| formula | space group | case | theory | remark | result | expt. |
|---|---|---|---|---|---|---|
| body-centered cubic vanadium metal | - | - | DFT (LDA) | - | density of states within about 0.2 eV of the Fermi energy 1.676 states/eV per atom; average electron speed at the Fermi level 4.204 10⁵ m/s; modulus of rigidity (Hill average) 31.36 GPa; E_Hill 89.56 GPa; single-crystal elastic constant C11 308.3 GPa; single-crystal elastic constant C12 156.9 GPa | shear modulus = 48.1 GPa (bcc, polycrystal), Young's modulus = 131 GPa (bcc, 298 K), C11 = 228 GPa (cubic, single crystal, 293 K), C12 = 120 GPa (single crystal, 298 K) |
| Ag1 Ti1 | P4/nmm | - | DFT (r2SCAN) | - | density of states within about 0.2 eV of the Fermi energy 0.567 states/eV per atom; average electron speed at the Fermi level 3.899 10⁵ m/s; intraband plasma frequency ω_p (isotropic average) 4.035 eV; in-plane Drude plasma frequency 4.399 eV; c-axis unscreened plasma energy 3.186 eV; orientation-averaged ρλ product 13.41 10⁻¹⁶ Ω m² | - |
| rock-salt scandium(III) nitride | - | at p = 1.5 GPa | DFT (PBEsol) | - | density of states within about 0.2 eV of the Fermi energy 0.032 states/eV per atom; modulus of rigidity (Hill average) 169.3 GPa; E_Hill 404.3 GPa; single-crystal elastic constant C11 443.4 GPa; single-crystal elastic constant C12 108.6 GPa; single-crystal elastic constant C44 170.6 GPa | - |
| boron monophosphide | P6₃/mmc | - | GFN1-xTB (tight binding) | doubtful: it relaxed to a cell whose proportions differ from the given one's by over 8% | density of states within about 0.2 eV of the Fermi energy 0.459 states/eV per atom; average electron speed at the Fermi level 8.667 10⁵ m/s; energy relative to zinc blende 1081 meV atom⁻¹ | - |
| CsCl-type LaCd | Pm3̄m | - | DFT (r2SCAN) | - | density of states within about 0.2 eV of the Fermi energy 1.325 states/eV per atom; average electron speed at the Fermi level 2.962 10⁵ m/s | - |
| alpha-elemental gallium | - | -1% [100] uniaxial strain | DFT (PBE) | - | density of states within about 0.2 eV of the Fermi energy 0.203 states/eV per atom; average electron speed at the Fermi level 7.946 10⁵ m/s; σ_uniaxial (tensile > 0) -0.446 GPa | - |
| AuIn2 | Fm-3m | -1% uniaxial strain along [110] | DFT (PBEsol) | - | density of states within about 0.2 eV of the Fermi energy 0.347 states/eV per atom; average electron speed at the Fermi level 11.34 10⁵ m/s; intraband plasma frequency ω_p (isotropic average) 7.394 eV; orientation-averaged ρλ product 11.08 10⁻¹⁶ Ω m²; strain energy per atom 0.414 meV atom⁻¹; σ_uniaxial (tensile > 0) -0.621 GPa | - |
| Al1 Zr3 | Pm3̄m | - | DFT (PBEsol) | - | density of states within about 0.2 eV of the Fermi energy 0.720 states/eV per atom; average electron speed at the Fermi level 3.411 10⁵ m/s; intraband plasma frequency ω_p (isotropic average) 3.801 eV; orientation-averaged ρλ product 14.51 10⁻¹⁶ Ω m² | - |
| Mo2 Nb1 Ti1 | Fm3̄m | - | DFT (PBEsol) | - | density of states within about 0.2 eV of the Fermi energy 1.075 states/eV per atom; average electron speed at the Fermi level 5.151 10⁵ m/s; intraband plasma frequency ω_p (isotropic average) 7.828 eV; orientation-averaged ρλ product 5.172 10⁻¹⁶ Ω m² | - |
| L12 TaCo₃ | - | -1% [001] uniaxial strain | DFT (r2SCAN) | - | density of states within about 0.2 eV of the Fermi energy 0.685 states/eV per atom; average electron speed at the Fermi level 3.033 10⁵ m/s; intraband plasma frequency ω_p (isotropic average) 4.433 eV; in-plane Drude plasma frequency 4.465 eV; c-axis unscreened plasma energy 4.369 eV; orientation-averaged ρλ product 10.78 10⁻¹⁶ Ω m² | - |
| rock-salt NbC | Fm-3m | +2.4% uniaxial strain along [110] | DFT (PBE) | - | density of states within about 0.2 eV of the Fermi energy 0.371 states/eV per atom; average electron speed at the Fermi level 7.900 10⁵ m/s; intraband plasma frequency ω_p (isotropic average) 7.456 eV; orientation-averaged ρλ product 7.163 10⁻¹⁶ Ω m² | - |
| B2 LaHg | - | (110)-oriented surface, film thickness 13.8 Å | DFT (LDA) | - | density of states within about 0.2 eV of the Fermi energy 1.250 states/eV per atom | - |
| Al2 Co1 Cu1 | Fm3̄m | - | DFT (r2SCAN) | - | density of states within about 0.2 eV of the Fermi energy 0.509 states/eV per atom; average electron speed at the Fermi level 5.541 10⁵ m/s | - |
| molybdenum | - | sheared by +1.5% between the [110] and [001] axes | DFT (PBE) | - | density of states within about 0.2 eV of the Fermi energy 0.634 states/eV per atom; average electron speed at the Fermi level 7.814 10⁵ m/s; intraband plasma frequency ω_p (isotropic average) 8.575 eV; orientation-averaged ρλ product 6.038 10⁻¹⁶ Ω m²; strain energy per atom 1.183 meV atom⁻¹; shear stress 1.632 GPa | Mo (Im-3m): product of resistivity and mean free path = 6.2 10⁻¹⁶ Ω m² (film, 295 K, by Fuchs' model, Fuchs-Sondheimer fit of resistivity against thickness); unstrained Mo (Im-3m): plasma energy = 5.78 eV (from infrared Drude fit, optical) |
| rhombohedral elemental bismuth | - | at p = 2 GPa | DFT (r2SCAN) | doubtful | density of states within about 0.2 eV of the Fermi energy 0.050 states/eV per atom | - |
| Ta1 Ti1 W2 | P4/mmm | - | DFT (PBE) | - | density of states within about 0.2 eV of the Fermi energy 1.191 states/eV per atom; average electron speed at the Fermi level 4.917 10⁵ m/s | - |
| Au1 Cu2 In1 | P3m1 | - | DFT (PBE) | - | density of states within about 0.2 eV of the Fermi energy 0.257 states/eV per atom | - |
| LaAl2Ge2 | P-3m1 | +1% uniaxial strain along [0001] | DFT (r2SCAN) | - | density of states within about 0.2 eV of the Fermi energy 0.351 states/eV per atom; intraband plasma frequency ω_p (isotropic average) 4.361 eV; in-plane Drude plasma frequency 5.154 eV; c-axis unscreened plasma energy 1.987 eV; orientation-averaged ρλ product 18.32 10⁻¹⁶ Ω m²; resistivity–mean free path product in the basal plane 13.41 10⁻¹⁶ Ω m² | - |
| B19 WIr | - | - | DFT (r2SCAN) | - | density of states within about 0.2 eV of the Fermi energy 0.588 states/eV per atom; average electron speed at the Fermi level 6.029 10⁵ m/s; intraband plasma frequency ω_p (isotropic average) 6.731 eV; orientation-averaged ρλ product 7.387 10⁻¹⁶ Ω m² | - |
| CuAl2-type Ta₂Ni | - | constrained to the Ta₂Si lattice | DFT (PBEsol) | - | density of states within about 0.2 eV of the Fermi energy 1.103 states/eV per atom; intraband plasma frequency ω_p (isotropic average) 3.676 eV; in-plane Drude plasma frequency 3.584 eV; c-axis unscreened plasma energy 3.854 eV; orientation-averaged ρλ product 11.20 10⁻¹⁶ Ω m²; resistivity–mean free path product in the basal plane 11.69 10⁻¹⁶ Ω m² | - |
| P-Ti₃AlC | - | - | DFT (PBE) | - | density of states within about 0.2 eV of the Fermi energy 0.608 states/eV per atom | - |
| Cu3Au-type HfIr₃ | - | - | DFT (PBE) | - | density of states within about 0.2 eV of the Fermi energy 0.677 states/eV per atom; average electron speed at the Fermi level 5.064 10⁵ m/s | - |
| rock-salt zirconium(III) nitride | - | at p = 4 GPa | DFT (PBE) | - | density of states within about 0.2 eV of the Fermi energy 0.329 states/eV per atom; average electron speed at the Fermi level 10.34 10⁵ m/s | - |
| Ni2C | I4/mcm | - | LDA (VWN) | doubtful | density of states within about 0.2 eV of the Fermi energy 0.382 states/eV per atom | - |